DFT results

ilmenite CdSnO3 (R-3), +1.5% uniaxial strain along [11-20] by r2SCAN+D3(BJ) -> lowest q = 0 optical phonon frequency ν$_{opt}$ (minus sign if imaginary) 109.9 cm⁻¹, ⟨ε$_∞$⟩ 4.337, n$_∞$ (orientational average) 2.083
Cd$_2$ZnS$_2$Te (No. 119) by r²SCAN -> lowest q = 0 optical phonon frequency ν$_{opt}$ (minus sign if imaginary) 37.35 cm⁻¹
vacancy-ordered double perovskite Rb$_2$SnCl$_6$, -2% [001] uniaxial strain by r²SCAN -> lowest q = 0 optical phonon frequency ν$_{opt}$ (minus sign if imaginary) 24.99 cm⁻¹, ⟨ε$_∞$⟩ 2.751, n$_∞$ (orientational average) 1.659, optical anisotropy Δn (n$_e$ − n$_o$) 0.000; vs measured: unstrained Rb2SnCl6 (Fm-3m): refractive index 1.658 (at 589 nm)
LaLuCu$_2$O$_2$Se$_2$ (No. 99), -0.8% [100] uniaxial strain by r2SCAN+D4 -> lowest q = 0 optical phonon frequency ν$_{opt}$ (minus sign if imaginary) 51.76 cm⁻¹, ⟨ε$_∞$⟩ 7.322, n$_∞$ (orientational average) 2.706
chromium germanide (Cr$_3$Ge) (No. 221) by PBEsol -> lowest q = 0 optical phonon frequency ν$_{opt}$ (minus sign if imaginary) 77.56 cm⁻¹
KScSeTe (No. 160) by MACE-MPA-0 (machine-learned potential) -> lowest q = 0 optical phonon frequency ν$_{opt}$ (minus sign if imaginary) 91.06 cm⁻¹
TiMo2TaSi4 (Pmm2), +1.5% uniaxial strain along [010] by PBEsol -> lowest q = 0 optical phonon frequency ν$_{opt}$ (minus sign if imaginary) 96.81 cm⁻¹
TaNi$_5$ intermetallic (No. 189), at the lattice parameters of VNi$_5$ by PET-OMat-S (machine-learned potential) -> lowest q = 0 optical phonon frequency ν$_{opt}$ (minus sign if imaginary) 149.3 cm⁻¹
niobium carbide (Nb$_2$C) (No. 164), (10$\bar{1}$0) biaxial strain, ε$_∥$ = +2.4%, ε$_⊥$ = 0 by HSE06 -> lowest q = 0 optical phonon frequency ν$_{opt}$ (minus sign if imaginary) 141.0 cm⁻¹
La2PtTe (R-3m) by HSE06 -> lowest q = 0 optical phonon frequency ν$_{opt}$ (minus sign if imaginary) 68.94 cm⁻¹
TiCo$_2$Al$_2$ intermetallic (No. 139), at 6 gigapascals by EAM (force field) -> lowest q = 0 optical phonon frequency ν$_{opt}$ (minus sign if imaginary) 120.8 cm⁻¹
Ca3SeTe2 (Immm) by PET-MAD-S 1.6 (machine-learned potential) -> lowest q = 0 optical phonon frequency ν$_{opt}$ (minus sign if imaginary) 75.28 cm⁻¹
zirconium niobium tin antimonide (ZrNbSn$_2$Sb$_2$) (No. 99) by HSE06 -> lowest q = 0 optical phonon frequency ν$_{opt}$ (minus sign if imaginary) 84.86 cm⁻¹
Ti3InN (Pm-3m), +1% biaxial strain in the (001) plane by r²SCAN (remark: doubtful) -> lowest q = 0 optical phonon frequency ν$_{opt}$ (minus sign if imaginary) 151.8 cm⁻¹
BaAuZn2 (R-3m) by PBEsol -> lowest q = 0 optical phonon frequency ν$_{opt}$ (minus sign if imaginary) 33.13 cm⁻¹
CaZrP$_2$O$_8$ (No. 164) by LDA -> lowest q = 0 optical phonon frequency ν$_{opt}$ (minus sign if imaginary) -112.7 cm⁻¹
Mg2RuGa3 (R-3m) by r²SCAN -> lowest q = 0 optical phonon frequency ν$_{opt}$ (minus sign if imaginary) 58.98 cm⁻¹
Te (No. 148), at 1 gigapascals by LDA -> lowest q = 0 optical phonon frequency ν$_{opt}$ (minus sign if imaginary) 66.45 cm⁻¹
strontium hafnium oxide (SrHfO$_3$) (No. 148) by PBEsol -> lowest q = 0 optical phonon frequency ν$_{opt}$ (minus sign if imaginary) 113.9 cm⁻¹, Tr(κ$_L$)/3 at 300 K 7.165 W/(m·K), κ$_{lat}$ ⊥ c at 300 K 7.971 W/(m·K), isotopically pure lattice thermal conductivity κ$_{pure}$ at 300 K, averaged over x, y and z 7.181 W/(m·K); vs measured: SrHfO3 (Pnma): thermal conductivity 5.125 W/(m K) (polycrystal, 300 K); SrHfO3 (perovskite, Pnma): thermal conductivity 5.2 W/(m K) (polycrystal, 298 K)
SrMg$_2$In$_2$ intermetallic (No. 139) by r²SCAN -> lowest q = 0 optical phonon frequency ν$_{opt}$ (minus sign if imaginary) 57.64 cm⁻¹
TeP2O6F2 (P-3) by r2SCAN+D3(BJ) -> lowest q = 0 optical phonon frequency ν$_{opt}$ (minus sign if imaginary) -29.77 cm⁻¹
calcium zirconium selenide (Ca$_6$ZrSe$_8$) (No. 225) by r²SCAN -> lowest q = 0 optical phonon frequency ν$_{opt}$ (minus sign if imaginary) 78.55 cm⁻¹, ⟨ε$_∞$⟩ 5.350, n$_∞$ (orientational average) 2.313, optical anisotropy Δn (n$_e$ − n$_o$) 0.000
AlGa$_3$N$_2$As$_2$ (No. 156) by HSE06 -> lowest q = 0 optical phonon frequency ν$_{opt}$ (minus sign if imaginary) 53.76 cm⁻¹
MgSe (P42/mnm) by LDA -> lowest q = 0 optical phonon frequency ν$_{opt}$ (minus sign if imaginary) 20.83 cm⁻¹
magnesium cadmium zinc telluride (MgCd$_2$ZnTe$_4$) (No. 160) by PBEsol -> lowest q = 0 optical phonon frequency ν$_{opt}$ (minus sign if imaginary) 23.97 cm⁻¹
RaPbSO$_6$ (No. 149) by PBEsol -> lowest q = 0 optical phonon frequency ν$_{opt}$ (minus sign if imaginary) 69.48 cm⁻¹, ⟨ε$_∞$⟩ 4.367, n$_∞$ (orientational average) 2.090
La$_2$GaNiB$_2$N$_2$ (No. 115) by SevenNet-0 (machine-learned potential) -> lowest q = 0 optical phonon frequency ν$_{opt}$ (minus sign if imaginary) 93.09 cm⁻¹
rubidium silver iodide (Rb$_3$AgI$_4$) (No. 65) by PBEsol -> lowest q = 0 optical phonon frequency ν$_{opt}$ (minus sign if imaginary) -46.21 cm⁻¹, ⟨ε$_∞$⟩ 3.432, n$_∞$ (orientational average) 1.852
VFe4AlSi2 (R-3m), -0.75% biaxial strain in the (10-10) plane by r²SCAN -> lowest q = 0 optical phonon frequency ν$_{opt}$ (minus sign if imaginary) 212.8 cm⁻¹
magnesium cobalt oxide (MgCoO$_2$) (No. 123) by PBEsol (remark: not the ground state) -> lowest q = 0 optical phonon frequency ν$_{opt}$ (minus sign if imaginary) 198.3 cm⁻¹
Zr2O (P-3m1) by HSE06 -> lowest q = 0 optical phonon frequency ν$_{opt}$ (minus sign if imaginary) 125.9 cm⁻¹
tantalum tungsten silicide (Ta$_2$WSi$_6$) (No. 21) by PET-OMat-S (machine-learned potential) -> lowest q = 0 optical phonon frequency ν$_{opt}$ (minus sign if imaginary) 123.4 cm⁻¹